Calculated properties

MACE-MPA-0 (machine-learned potential) predicts that ZrRuAuZn (I-4m2) has a lowest zone-centre optic mode frequency (negative when imaginary) of 97.08 cm⁻¹.
r2SCAN gives Ca4RhO6 (R-3c) (at 300 K) a lattice thermal conductivity (κl) along [100] of 3.7 W/(m K), a κ_lat (b axis) of 3.7 W/(m K) and a lattice thermal conductivity along the c axis of 6.1 W/(m K).
PBEsol gives rock-salt SrO (-1.2% biaxial strain in the (110) plane) an E_strained − E_unstrained of 3.150 meV per atom and an average in-plane stress (σxx + σyy)/2 (tensile > 0) of -2.371 GPa.
r2SCAN gives Pd4Pt3Cu (C2/m, monoclinic) a Pd 4d PDOS at EF (states/eV/Pd atom) of 1.28, a Pt 5d PDOS at EF (states/eV/Pt atom) of 1.60 and a Cu 3d PDOS at EF (states/eV/Cu atom) of 0.39.
PBEsol0 predicts that antiperovskite Mg3NSb (at 2 GPa) has a calculated direct band gap of 2.220 eV. As measured, Mg3NSb (Pm-3m) has a smallest direct gap of 1.3 eV (film, 295 K, optical absorption onset).
r2SCAN predicts that MgAlCrS4 (Imma) has a Neel temperature of 30 K, a mean-field transition temperature TMF of 57 K, a Curie–Weiss temperature of 2.7 K, a magnon bandwidth of 20 meV, a maximum magnon velocity v_max of 3.6 km s⁻¹ and a slowest spin-wave velocity vsw of 0.35 km s⁻¹.
r2SCAN gives Sc6SnAs2S3 (C2/m, monoclinic) a volume of 19.9 Å3/atom.
r2SCAN+rVV10 gives C8H6Br2CuN2 (C2/m, monoclinic) a conduction-band effective mass of 26.00 m0.